DFT results

Compound	Symmetry	System	Functional	Remark	Result	experimental value
Cu2CdSiTe2S2	Fmm2	In on Cd's site	r2SCAN with HSE06 band edges	-	(+/0) thermodynamic transition level above the valence band edge 0.75 eV; (+/0) thermodynamic transition level below the conduction band edge 0.42 eV; (0/−) thermodynamic transition level above the valence band edge 0.87 eV; (0/−) thermodynamic transition level below the conduction band edge 0.30 eV	-
CoNa5O4	Pbca	-	r2SCAN+U shifted to the HSE06 gap	-	RI at 589 nm (along a) 1.76; index of refraction along b at a wavelength of 589 nm 1.76; c-axis refractive index at 589 nm 1.77	-
Zn2Rh4Ba3	C2/m	-	r2SCAN meta-GGA	-	reflectivity at 450 nm 50 %; reflectivity at 550 nm 49 %; reflectivity at 633 nm 53 %; reflectivity at 650 nm 54 %	-
RuNiTa	Cm	-	r2SCAN meta-GGA	metallic, and in good metals electrons carry most of the heat	B/G 3.15; longitudinal wave speed c_L 5.20 km s⁻¹; S-wave velocity V_S 2.46 km s⁻¹; average elastic wave velocity v_m 2.77 km s⁻¹; θ_D 342 K; minimal lattice thermal conductivity (k_min) 0.97 W/m·K	-
Th2CeLi3Te6	C2/m	-	r2SCAN+rVV10	-	zz component of the Th electric-field-gradient tensor in its principal axis system -2.83 ×10²¹ V/m²; η of the EFG at Th 0.08; magnitude of the Th quadrupole coupling constant 213 MHz; Th NQR frequency ν_NQR (highest line) 63.8 MHz	-
Mo10Si5P	I422	-	r2SCAN meta-GGA	-	cell volume per atom 14.1 A^3/atom	-
Sn2Pt2Ce	P4/nmm	-	r2SCAN meta-GGA	-	cerium site moment 1.05 μB	-
CoTeO4	P21/c	-	r2SCAN+U	-	computed direct band gap 1.25 eV	band gap 2.42 eV (dirutile-type monoclinic, optical absorption spectroscopy)
K2Mn2C12O12·2H2O	P21/c	-	r2SCAN+rVV10	-	largest sphere-integrated spin magnetisation 4.11 μB; E(best non-AM order) − E(best AM order) -2.1 meV per magnetic atom	-
Mg4Sn5	I4/mmm	-	r2SCAN meta-GGA	-	L* 92; CIELAB a* -1; CIE b* -2; chroma C* 3	-
PtVB	Cmcm	(001) facet, film 4.4 angstroms in thickness	SevenNet-0 (machine-learned potential)	-	surface energy σ 2.60 J m⁻²	-
La4Y8Ni8Cu4Si20SeS3	Fmm2	-	r2SCAN meta-GGA	-	ρ 5.47 g/cm³; decomposition energy ΔE_d (compound minus competing phases) 37 meV/atom; cohesion energy 5.28 eV/atom; DOS(E_F) 0.24 per eV per atom	-
In4As2NP	Cm	2 GPa	r2SCAN meta-GGA	-	lowest Γ-point phonon frequency excluding acoustic modes (imaginary reported as negative) 32.60 cm^-1	-
In3S4	Fd-3m	uniaxially strained by +0.5% along [001]	DFT (PBEsol)	-	DOS within ~0.4 eV of E_F 0.326 states/eV per atom; elastic strain energy 0.036 meV/atom; stress along the uniaxial loading direction (positive for tension) 0.132 GPa	-
C2/m CoGe(001) on Pnnm NiSb2(110)	-	-	r2SCAN+rVV10	-	shortest interfacial contact distance 2.40 Å	-
TiV3Ga2	C2/m	-	r2SCAN meta-GGA	-	Ti-3d N(E_F) per eV per Ti atom 0.63; V-3d N(E_F) per eV per V atom 0.63; Ga-4s N(E_F) per eV per Ga atom 0.013; Ga-4p N(E_F) per eV per Ga atom 0.12	-
Sn2FeCaO6	P42/nmc	-	r2SCAN+U	-	u_rms,∥c(O, 298 K) 0.078 Å; rms vibrational amplitude of oxygen in a direction perpendicular to c at 298 K 0.084 Å	-
MoSi2/GaAs(110) metal-semiconductor junction	-	-	r2SCAN meta-GGA	-	interfacial energy per unit area (γ_int) 1.83 J m⁻²	-
RhNi3W	P21/m	-	r2SCAN meta-GGA	-	W-5d N(E_F) per eV per W atom 0.69; Ni-3d N(E_F) per eV per Ni atom 0.64; Rh-4d N(E_F) per eV per Rh atom 0.89	-
film of Fd-3m MgAl2O4(110) on P-4m2 AlInAs2(112) [zincblende (110)]	-	-	r2SCAN+rVV10	-	ideal work of separation 1.39 J m⁻²; shortest interfacial contact distance 1.80 Å; interface dipole potential step ΔV -0.549 eV	-
Ge7C	Amm2	(001) in-plane biaxial strain of -1.6%	r2SCAN meta-GGA	-	lowest Γ-point phonon frequency excluding acoustic modes (imaginary reported as negative) 58.86 cm^-1	-
Ac2CeNa3S6	C2/m	-	r2SCAN+rVV10	-	ΔE_hull 8 meV/atom; cohesion energy 4.91 eV/atom; ρ 4.53 g/cm³; formation energy with SOC -2.090 eV/atom	-
Cu2Ni6C	Fm-3m	-	PET-OMat-S (machine-learned potential)	-	compression modulus 198 GPa	-
InCdIO6	P-31c	-	r2SCAN meta-GGA	-	formation energy from the elements -0.99 eV/atom	-